Calculated properties

DFT-HSE06 gives CsRbTiF6 in P312 a theoretical E_g (direct) of 7.23 eV and a theoretical energy gap including spin-orbit interaction of 7.22 eV.
r2SCAN+rVV10, corrected for spin-orbit coupling gives lead bismuth selenide (Pb₇Bi₄Se₁₃) in C2/m, no. 12 a theoretical E_g (direct) of 0.20 eV. As measured, it has an optical gap of 0.23 eV (at an unstated temperature, by diffuse reflectance).
DFT-HSE06 predicts that NaCaOF in P4/mmm has a theoretical E_g (direct) of 5.16 eV and a theoretical energy gap including spin-orbit interaction of 5.15 eV.
PBE0 gives lutetium hafnium oxide (Lu₆HfO₁₁) in Cmc2₁, no. 36 a theoretical E_g (direct) of 6.13 eV, a ρ of 8.37 g/cm³ and an energy relative to competing phases of 54 meV per atom.